{"compound": "rhombohedral GaBP₂", "space_group": "R3m", "method": "PET-MAD-S 1.6+D3(BJ) (machine-learned potential)", "C44 [GPa]": 76.38, "Poisson's ratio from the Hill-averaged bulk and shear moduli": 0.209, "calculated Vickers hardness (empirical relation) [GPa]": 12.47, "longitudinal sound velocity vl (polycrystalline) [km s⁻¹]": 7.677, "transverse acoustic velocity vT in polycrystalline form [km s⁻¹]": 4.654, "Debye temperature from elastic wave velocities [K]": 613.9}
{"compound": "CdZnTe2", "space_group": "P-4m2", "method": "PET-OMAD-S (machine-learned potential)", "C44 [GPa]": 24.31, "Poisson's ratio from the Hill-averaged bulk and shear moduli": 0.315, "longitudinal sound velocity vl (polycrystalline) [km s⁻¹]": 3.393, "transverse acoustic velocity vT in polycrystalline form [km s⁻¹]": 1.765, "Debye temperature from elastic wave velocities [K]": 187.1}
{"compound": "rhombohedral CaCN₂", "space_group": "R3̄m", "method": "PET-OMAD-S (machine-learned potential)", "C44 [GPa]": 3.16, "Poisson's ratio from the Hill-averaged bulk and shear moduli": 0.398}
{"compound": "trigonal CaAlSiH", "space_group": "P3m1", "method": "PBEsol", "C44 [GPa]": 41.62, "Poisson's ratio from the Hill-averaged bulk and shear moduli": 0.207, "longitudinal sound velocity vl (polycrystalline) [km s⁻¹]": 6.832, "transverse acoustic velocity vT in polycrystalline form [km s⁻¹]": 4.153, "Debye temperature from elastic wave velocities [K]": 534.2}
{"compound": "fcc Ir", "method": "r²SCAN", "C44 [GPa]": 281.6, "direction-averaged Drude plasma frequency [eV]": 10.80, "orientation-averaged ρλ product [10⁻¹⁶ Ω m²]": 3.717, "Poisson's ratio from the Hill-averaged bulk and shear moduli": 0.235, "longitudinal sound velocity vl (polycrystalline) [km s⁻¹]": 5.592, "transverse acoustic velocity vT in polycrystalline form [km s⁻¹]": 3.293, "lab value": "C44 = 256 GPa (single crystal, 300 K), Poisson's ratio = 0.26 (fcc, 293 K), longitudinal speed of sound = 5.38 km/s (298 K), transverse speed of sound = 3050 m/s (fcc); Ir (Fm-3m): product of resistivity and mean free path = 3.8 10⁻¹⁶ Ω m² (film, 295 K, by Fuchs' model, Fuchs-Sondheimer fit of resistivity against thickness)"}
{"compound": "tetragonal ZnAl₂Se₄", "space_group": "I4̄", "method": "PET-OMAD-S (machine-learned potential)", "C44 [GPa]": 37.41, "Poisson's ratio from the Hill-averaged bulk and shear moduli": 0.234, "longitudinal sound velocity vl (polycrystalline) [km s⁻¹]": 4.187, "transverse acoustic velocity vT in polycrystalline form [km s⁻¹]": 2.469, "Debye temperature from elastic wave velocities [K]": 284.2}
{"compound": "layered LiRhO2", "space_group": "R-3m", "method": "PET-OMAD-S (machine-learned potential)", "C44 [GPa]": 35.57, "Poisson's ratio from the Hill-averaged bulk and shear moduli": 0.323, "longitudinal sound velocity vl (polycrystalline) [km s⁻¹]": 5.417, "transverse acoustic velocity vT in polycrystalline form [km s⁻¹]": 2.768, "Debye temperature from elastic wave velocities [K]": 438.9}
{"compound": "trigonal BAlPSb", "space_group": "P3m1", "method": "PET-OMAD-S (machine-learned potential)", "C44 [GPa]": 33.65, "Poisson's ratio from the Hill-averaged bulk and shear moduli": 0.264, "calculated Vickers hardness (empirical relation) [GPa]": 7.369, "longitudinal sound velocity vl (polycrystalline) [km s⁻¹]": 6.079, "transverse acoustic velocity vT in polycrystalline form [km s⁻¹]": 3.441, "Debye temperature from elastic wave velocities [K]": 425.6}
{"compound": "hexagonal TiCuAl₂", "space_group": "P6̄m2", "method": "EAM (force field)", "C44 [GPa]": 21.27, "Poisson's ratio from the Hill-averaged bulk and shear moduli": 0.351, "longitudinal sound velocity vl (polycrystalline) [km s⁻¹]": 5.357, "transverse acoustic velocity vT in polycrystalline form [km s⁻¹]": 2.566, "Debye temperature from elastic wave velocities [K]": 341.0}
{"compound": "hexagonal ZrWC₂", "space_group": "P6̄m2", "method": "PET-OMat-S (machine-learned potential)", "C44 [GPa]": 114.1, "Poisson's ratio from the Hill-averaged bulk and shear moduli": 0.282, "longitudinal sound velocity vl (polycrystalline) [km s⁻¹]": 6.444, "transverse acoustic velocity vT in polycrystalline form [km s⁻¹]": 3.551, "Debye temperature from elastic wave velocities [K]": 522.2}
{"compound": "AlB2-type TaB₂", "system": "under an applied pressure of 9 GPa", "method": "PET-OMAD-S (machine-learned potential)", "C44 [GPa]": 252.0, "Poisson's ratio from the Hill-averaged bulk and shear moduli": 0.197, "longitudinal sound velocity vl (polycrystalline) [km s⁻¹]": 6.624, "transverse acoustic velocity vT in polycrystalline form [km s⁻¹]": 4.067, "Debye temperature from elastic wave velocities [K]": 648.8, "lab value": "TaB2 (P6/mmm) at ambient pressure: Debye temperature = 545 K"}
{"compound": "tetragonal ordered Sc₀.₂₅Ga₀.₅Al₀.₂₅N", "space_group": "P4̄m2", "method": "PET-OMat-S (machine-learned potential)", "C44 [GPa]": 83.57, "Poisson's ratio from the Hill-averaged bulk and shear moduli": 0.294, "longitudinal sound velocity vl (polycrystalline) [km s⁻¹]": 7.630, "transverse acoustic velocity vT in polycrystalline form [km s⁻¹]": 4.120, "Debye temperature from elastic wave velocities [K]": 595.2}
{"compound": "Sc4InAl2N7", "space_group": "R3m", "method": "PET-OMAD-S (machine-learned potential)", "C44 [GPa]": 112.3, "Poisson's ratio from the Hill-averaged bulk and shear moduli": 0.245}
{"compound": "rock-salt ZrC", "space_group": "Fm-3m", "system": "at 6 GPa", "method": "PBEsol", "C44 [GPa]": 159.5, "Poisson's ratio from the Hill-averaged bulk and shear moduli": 0.218, "longitudinal sound velocity vl (polycrystalline) [km s⁻¹]": 8.532, "transverse acoustic velocity vT in polycrystalline form [km s⁻¹]": 5.124, "Debye temperature from elastic wave velocities [K]": 728.3, "lab value": "ZrC (Fm-3m) at ambient pressure: Poisson's ratio = 0.2, longitudinal speed of sound = 8.24 km/s (298 K), Debye temperature = 700 K (from elastic constants, per gram-atom basis, average or preferred value); ZrC (cubic, Fm-3m) at ambient pressure: C44 = 159.3 GPa (single crystal, 298 K)"}
{"compound": "L12 NbIr₃", "method": "PBE", "C44 [GPa]": 246.7, "Poisson's ratio from the Hill-averaged bulk and shear moduli": 0.235, "longitudinal sound velocity vl (polycrystalline) [km s⁻¹]": 5.643, "transverse acoustic velocity vT in polycrystalline form [km s⁻¹]": 3.320, "Debye temperature from elastic wave velocities [K]": 443.8}
{"compound": "anti-La2O3-type Mg₃Sb₂", "method": "PBEsol", "C44 [GPa]": 16.70, "Poisson's ratio from the Hill-averaged bulk and shear moduli": 0.317, "longitudinal sound velocity vl (polycrystalline) [km s⁻¹]": 4.168, "transverse acoustic velocity vT in polycrystalline form [km s⁻¹]": 2.158, "Debye temperature from elastic wave velocities [K]": 243.3, "lab value": "longitudinal speed of sound = 3.794 km/s (polycrystal, resonant ultrasound spectroscopy), transverse speed of sound = 1.984 km/s (polycrystal, resonant ultrasound spectroscopy), Debye temperature = 241 K (single crystal, calorimetric, T^3 term of low-temperature heat capacity)"}
{"compound": "rhombohedral Ca₂PI", "space_group": "R3̄m", "method": "PET-OMAD-S (machine-learned potential)", "C44 [GPa]": 19.06, "Poisson's ratio from the Hill-averaged bulk and shear moduli": 0.240, "longitudinal sound velocity vl (polycrystalline) [km s⁻¹]": 4.233, "transverse acoustic velocity vT in polycrystalline form [km s⁻¹]": 2.475, "Debye temperature from elastic wave velocities [K]": 267.4}
{"compound": "tetragonal TiNiSi₂", "space_group": "P4/mmm", "method": "PET-OMat-S (machine-learned potential)", "C44 [GPa]": 60.49}
{"compound": "rhombohedral ordered Cd₀.₅Hg₀.₅Te", "space_group": "R3m", "method": "PET-OMAD-S (machine-learned potential)", "C44 [GPa]": 8.70, "Poisson's ratio from the Hill-averaged bulk and shear moduli": 0.376, "longitudinal sound velocity vl (polycrystalline) [km s⁻¹]": 2.777, "transverse acoustic velocity vT in polycrystalline form [km s⁻¹]": 1.238, "Debye temperature from elastic wave velocities [K]": 127.8}
{"compound": "Ta3Ru2Al", "space_group": "P4/mmm", "method": "PET-OMat-S (machine-learned potential)", "C44 [GPa]": 90.72, "Poisson's ratio from the Hill-averaged bulk and shear moduli": 0.314, "longitudinal sound velocity vl (polycrystalline) [km s⁻¹]": 4.769, "transverse acoustic velocity vT in polycrystalline form [km s⁻¹]": 2.485, "Debye temperature from elastic wave velocities [K]": 325.6}
{"compound": "trigonal SrCd₂As₂", "space_group": "P3̄m1", "method": "PET-OMAD-S (machine-learned potential)", "C44 [GPa]": 25.14, "Poisson's ratio from the Hill-averaged bulk and shear moduli": 0.267, "longitudinal sound velocity vl (polycrystalline) [km s⁻¹]": 3.820, "transverse acoustic velocity vT in polycrystalline form [km s⁻¹]": 2.154, "Debye temperature from elastic wave velocities [K]": 243.9}
{"compound": "tetragonal YPO₄", "method": "PBEsol", "C44 [GPa]": 74.13, "highest Γ-point phonon frequency of the simulation cell [cm⁻¹]": 1031, "Poisson's ratio from the Hill-averaged bulk and shear moduli": 0.310, "longitudinal sound velocity vl (polycrystalline) [km s⁻¹]": 7.350, "transverse acoustic velocity vT in polycrystalline form [km s⁻¹]": 3.858, "Debye temperature from elastic wave velocities [K]": 563.4}
{"compound": "tetragonal TiVSi₂", "space_group": "P4/mmm", "method": "MACE-MPA-0 (machine-learned potential)", "C44 [GPa]": 15.42, "Poisson's ratio from the Hill-averaged bulk and shear moduli": 0.321}
{"compound": "c-BP", "system": "under an applied pressure of 10 GPa", "method": "PBEsol", "C44 [GPa]": 205.8, "Poisson's ratio from the Hill-averaged bulk and shear moduli": 0.168, "longitudinal sound velocity vl (polycrystalline) [km s⁻¹]": 11.78, "transverse acoustic velocity vT in polycrystalline form [km s⁻¹]": 7.440, "Debye temperature from elastic wave velocities [K]": 1098, "lab value": "BP (F-43m) at ambient pressure: Poisson's ratio = 0.19, Debye temperature = 985 K; BP (zincblende, F-43m) at ambient pressure: C44 = 160 GPa (298 K, Brillouin scattering)"}